Computed values

| crystal | space group | system | method | remark | result | observed |
|---|---|---|---|---|---|---|
| Ga$_3$Al$_2$As$_4$Sb | Cm, monoclinic | - | GGA-PBEsol | - | electron effective mass 0.05 m_e | - |
| NiCoSe$_4$ | C2/m, monoclinic | - | r2SCAN+rVV10 | - | bulk elastic modulus 63 GPa | - |
| Cs5KH4F2 | C2/m | - | r2SCAN+D3(BJ)-ATM+SOC | - | volume per atom 28 Å³ per atom | - |
| Mg$_2$NiPt$_9$ | P4/mmm, tetragonal | - | r²SCAN | - | absolute value of the spin moment μ$_S$ at the Ni site (SOC included) 0.94 μ_B | - |
| I4/mmm Ca4Sb2O(001) on Fm-3m RbBr(100) | - | - | r2SCAN+rVV10 with HSE06 band edges | - | valence band discontinuity ΔE$_v$ (positive if higher in Ca$_4$Sb$_2$O) 3.72 eV; conduction band discontinuity ΔE$_c$ (positive if higher in Ca$_4$Sb$_2$O) -0.271 eV | - |
| Al$_2$O$_3$ | - | diffusion of interstitial Sb, corundum, -1 charge state | RPA+ on HSE06's orbitals | In r2SCAN a form with the displaced host atom further from the guest, or the host further rearranged, lies up to 0.2 eV below the lowest compact form; this method missed its lab check | 3D migration barrier 1.11 eV | - |
| CsTl$_5$O$_8$ | C2/m, monoclinic | - | r2SCAN shifted to the HSE06 gap | - | n(0) 2.34; ε$_∞$ 5.50; refractive index at 589 nm 2.65; long-wavelength refractive-index anisotropy 0.053; birefringence value (Δn) at λ = 589 nm 0.049; photon energy at which the direct absorption coefficient reaches 1 μm⁻¹ 1.61 eV | - |
| Mg2Ni2Ga | Immm | - | r²SCAN | - | 3d-projected electron count per Ni site in the occupied bands 9.0; DOS-weighted average of E − E$_F$ over occupied Ni 3d states -1.81 eV; 4s-projected electron count per Ga site in the occupied bands 1.5; DOS-weighted average of E − E$_F$ over occupied Ga 4s states -6.87 eV; 4p-projected electron count per Ga site in the occupied bands 3.0; DOS-weighted average of E − E$_F$ over occupied Ga 4p states -3.45 eV | - |
| TaTcS4 | Pm | - | r2SCAN+rVV10 | - | convex hull distance ΔE$_{hull}$ 0.0 meV per atom; cohesive energy per atom 5.60 eV/atom; mass per unit volume 6.14 g/cm3; spin-orbit-corrected formation energy per atom -1.048 eV/atom | - |
| VCrB$_3$ | Cmcm, orthorhombic | - | r²SCAN | - | logarithmic volume derivative of the magnetic moment 2.53; B 256 GPa | - |
| Bi$_2$GeTe$_4$ | R3m, rhombohedral | - | r2SCAN+rVV10 | - | formation energy per atom -0.2 eV/atom | Bi2GeTe4 (R-3m): formation enthalpy -149.8 kJ/mol (powder, 298 K, EMF of concentration cells) |
| PbAs$_2$O$_6$ | P-31m, trigonal | - | r²SCAN | - | electron–LO-phonon coupling constant α$_e$ 2.08; electron polaron binding energy E$_p$ 103 meV; electron polaron effective mass 0.56 m_e; hole Fröhlich parameter α$_h$ 2.72; binding energy of the hole polaron 138 meV; h⁺ polaron eff. mass 1.2 m_e | - |
| 2H-VS$_2$ | P6$_3$/mmc, hexagonal | - | HSE06+D3(BJ) | without LO-TO splitting | highest-frequency Γ mode without LO–TO splitting 493 cm⁻¹ | VS2 (P-3m1): highest zone-centre phonon 390 cm⁻¹ (powder, 5 K, far-infrared absorption in a CsI pellet) |
| AcNiRuO$_6$ | P312, trigonal | - | r2SCAN+U shifted to the HSE06 gap | - | index of refraction at 589 nm for light polarized perpendicular to the c-axis 2.92; refractive index n in the crystallographic c direction at λ = 589 nm 2.75 | - |
| Cs3BaSr2Cl9 | P-3m1 | - | r2SCAN+rVV10 | - | main component V$_{zz}$ of the EFG tensor at Ba -8.18 ×10²¹ V/m²; EFG asymmetry parameter η at the Ba site 0.00; Ba quadrupolar coupling constant C$_Q$ (absolute value) 46.7 MHz; max. NQR freq. (Ba) 23.4 MHz; main component V$_{zz}$ of the EFG tensor at Sr 0.58 ×10²¹ V/m²; EFG asymmetry parameter η at the Sr site 0.00 | - |
| Li$_3$CrO$_4$ | P2$_1$2$_1$2$_1$, orthorhombic | - | HSE06 | - | calculated direct gap E$_g$^dir 2.44 eV | - |
| Y$_2$Mo$_2$O$_7$ | Fd-3m, cubic | - | TM | - | density of electronic states g(E) within roughly 0.4 eV on either side of the Fermi level 0.251 states/eV per atom; spin polarisation near the Fermi level 97.51 %; highest spin moment of any atom 1.710 μ_B | - |
| rocksalt PbSe | - | uniaxial strain ε = -1.2% along [111] | GGA-PBEsol | - | frequency of the lowest Γ-point optical mode (negative values denote imaginary frequencies) 52.15 cm⁻¹ | - |
| MnPtSbO$_6$ | Pc, monoclinic | - | r2SCAN+U | - | magnetic moment 0.4 μB per atom | - |
| ZrO2 | P42/nmc | interstitial Mg, in the growth that favours it most | r2SCAN with HSE06 band edges | further charges may be stable | formation energy with the Fermi level at midgap 0.10 eV | - |
| BaSn$_2$F$_6$ | C2/c, monoclinic | - | r²SCAN | - | DOS effective mass m$_d$* of the conduction band 2.1 m_e; effective DOS N$_c$ (T = 300 K) 7.6e+19 per cm³; gap to the next-higher conduction band 0.39 eV; hole effective mass m$_h$* 1.8 m_e; effective hole mass for density of states calculations 1.7 m_e; valence band effective density of states N$_v$ at 300 K 5.7e+19 per cm³ | - |
| SrMg2Pt2 | I4/mmm | - | r²SCAN | - | 5d-projected electron count per Pt site in the occupied bands 9.5; DOS-weighted average of E − E$_F$ over occupied Pt 5d states -3.07 eV | - |
| Y$_2$RuIr | Fm-3m, cubic | - | r²SCAN | - | plasma frequency 6.56 eV; root mean square (RMS) electron velocity on the Fermi surface 8.60 ×10⁵ m/s; ρ$_{0λ}$ product 10.1 ×10⁻¹⁶ Ω m² | - |
| Nd$_4$PdO$_7$ | P-1, triclinic | - | r2SCAN shifted to the HSE06 gap | 4f levels left out | photon energy at which the direct absorption coefficient reaches 1 μm⁻¹ 2.85 eV; calculated blueshift of the absorption onset from the bandgap 0.18 eV; photon energy at which the direct absorption coefficient reaches 10 μm⁻¹ 4.20 eV; direct optical absorption coefficient α at λ = 589 nm 0.00 per μm; ideal solar cell efficiency for a 0.5 μm thick absorber with direct absorption only 6.1 % | - |